Computed values

Ba7CaCd2 (space group #1) was studied in HISS, where its calculated band gap equals 0.0 eV. Within HISS, AgTaCl6 (space group #148) is found to have a calculated band gap of 3.9 eV. CaLaPtCu (space group #156) was studied in HSE06, where its calculated band gap equals 0.0 eV. Within optB88-vdW, NbZn6Sn (space group #123) (using the NbPd6Sn cell parameters) is found to have a calculated band gap of 0.0 eV. Within HSE06, Re2PCl13 (space group P21/m) is found to have a calculated band gap of 2.8 eV. Within GGA-PBEsol, Na3YP2O8 (space group #12) is found to have a calculated band gap of 4.8 eV. Fe4NiPt (space group #47) was studied in r²SCAN, where its calculated band gap equals 0.0 eV. Within HSE06, KLi4Pd3F12 (space group #204) is found to have a calculated band gap of 0.0 eV. Within r²SCAN, Hf4Pt2In5 (space group #10) ((001) plane strained biaxially by -2.25%) is found to have a calculated band gap of 0.0 eV. Within HSE06, TaV2Rh3Ni6 (space group C2/m) (+4.5% biaxial strain in the (100) plane, other dimensions held) is found to have a calculated band gap of 0.0 eV. Within GW (G0W0@r2SCAN), Ca5MgTe5S (space group #8) ((100) plane strained biaxially by -1.5%) is found to have a calculated band gap of 3.1 eV. Mg3TaO4 (space group #65) was studied in HSE06 (remark: doubtful: a missing or small moment may come from starting with too little spin, or none), where its calculated band gap equals 0.0 eV. Within HSE06, a nanosheet of MoTlOI4 (space group #5) (layer count 2) (remark: not the ground state) is found to have a calculated band gap of 1.2 eV. In3GaP4 (space group P-43m) was studied in HSE06 with spin-orbit coupling, where its calculated band gap equals 1.6 eV. As measured, In0.75Ga0.25P (P63mc) has a band gap of 1.6 eV (nanostructure, 10 K, photoluminescence assigned to band-to-band emission). Within rev-vdW-DF2, TiNb2 (space group I4/mmm) is found to have a calculated band gap of 0.0 eV. Within HSE06, CaMg2Cl6·12H2O (space group #148) is found to have a calculated band gap of 6.8 eV. Within HSE06, ScHf2Cu3 (space group #123) (using the ScHf2Rh3 cell parameters) is found to have a calculated band gap of 0.0 eV. Ti8In (space group #139) was studied in r²SCAN, where its calculated band gap equals 0.0 eV. Within vdW-DF-cx, Hf2Ti4CN5 (space group P3m1) is found to have a calculated band gap of 0.0 eV. MgTi2CN2 (space group P-3m1) was studied in r²SCAN, where its calculated band gap equals 0.0 eV. Ca3ZnAl3Cd2 (space group #189) was studied in r2SCAN+D3(BJ), where its calculated band gap equals 0.0 eV. Within HSE06, a HfTiSi2O8(001) slab (space group #71) (9.6 Å thick) is found to have a calculated band gap of 2.5 eV. Dy2Fe12Al5 (space group R3m) was studied in r²SCAN (remark: 4f levels left out), where its calculated band gap equals 0.0 eV. Within PBEsol+DMFT, HfNi2B2 (space group #69) is found to have a calculated band gap of 0.0 eV.